Calculated properties

| Crystal | Space group | Case | Theory | Volume [Å³/atom] | lab value |
|---|---|---|---|---|---|
| Pd3Au | Cmmm | pressurized to 1.5 GPa | EAM (force field) | 15.2 | - |
| WFe3Si2 | P4/mmm | +0.75% uniaxial strain along [100] | HSE | 10.9 | - |
| Ru4YP2 | P4_2/mnm | - | PET-MAD-S 1.6 (machine-learned potential) | 15.0 | - |
| Sn2ZnCa3 | Pnma | - | r²SCAN | 29.1 | - |
| zinc aluminate spinel | Fd-3m | ε_[110] = -0.5%, uniaxial | r²SCAN | 9.4 | unstrained ZnAl2O4 (Fd-3m): volume = 9.46 Å³/atom (diffraction) |
| Zn5MoTi6 | Cmmm | - | r²SCAN | 15.4 | - |
| In4As3S | I-42m | - | r²SCAN+rVV10 | 28.6 | - |
| Ta4BTe4 | Pbam | - | rev-vdW-DF2 | 24.6 | - |
| PbMg2I6 | C2/m | - | r²SCAN+rVV10 | 37.4 | - |
| CuMnGeS4 | Imma | - | r²SCAN | 17.7 | - |
| In2AgSbTe2 | I-4m2 | - | r²SCAN | 34.5 | - |
| ScZn2LiO4 | Aem2 | - | MACE-MPA-0 (machine-learned potential) | 12.5 | - |
| Al4HgAs4Se | R3m | - | GGA-PBEsol | 23.8 | - |
| TbNaSi2O6 | P2_1/c | - | r²SCAN | 13.4 | - |
| TlHo | Pm-3m | - | r²SCAN | 26.4 | volume = 26.05 Å³/atom (diffraction) |
| Hg3SnS4 | I-42m | - | SevenNet-0 (machine-learned potential) | 28.6 | - |
| Zn3MgS2Se2 | Fmm2 | - | HSE | 22.2 | - |
| BaGaH5 | P21 | - | r²SCAN | 14.0 | - |
| Al16InNi31Hf16 | I-43m | - | r²SCAN | 14.0 | - |
| Al5Ta | R32 | - | TM | 15.8 | - |
| WC-type ZrS | P-6m2 | +1% biaxial strain in the (10-10) plane | r²SCAN | 18.1 | unstrained ZrS (P4/nmm): volume = 19.88 Å³/atom (diffraction) |
| HfY2CaO6 | R3 | - | r²SCAN | 14.0 | - |
| 3R-tantalum disulphide | - | +1% isotropic strain within the (0001) plane | DFT-LDA | 18.4 | unstrained TaS2 (Fmm2): volume = 35.06 Å³/atom (diffraction) |
| AlRhNiMn | F-43m | - | r²SCAN | 12.9 | - |
| zirconium(III) nitride | P-62m | -1.2% isotropic strain within the (0001) plane | r²SCAN | 13.0 | unstrained ZrN (Fm-3m): volume = 11.99 Å³/atom (diffraction) |
| Ga6AuLa | P4/mmm | +1% isotropic strain within the (100) plane | PET-OMat-S (machine-learned potential) | 20.6 | - |
| CoCuKSe3 | P2_1/m | - | r²SCAN | 21.6 | - |
| YBaSe2Cl | P4/mmm | - | CAM-B3LYP | 31.8 | - |
| PuPbSr2O6 | P2_1/c | - | r²SCAN+U | 16.0 | - |
| Li5NBr2 | Immm | at 12 GPa | MACE-MPA-0 (machine-learned potential) | 13.1 | - |
| SnNb | P2_13 | - | optPBE-vdW | 20.6 | - |
| Ba2Rh4InSn | P-3m1 | - | r²SCAN | 25.6 | - |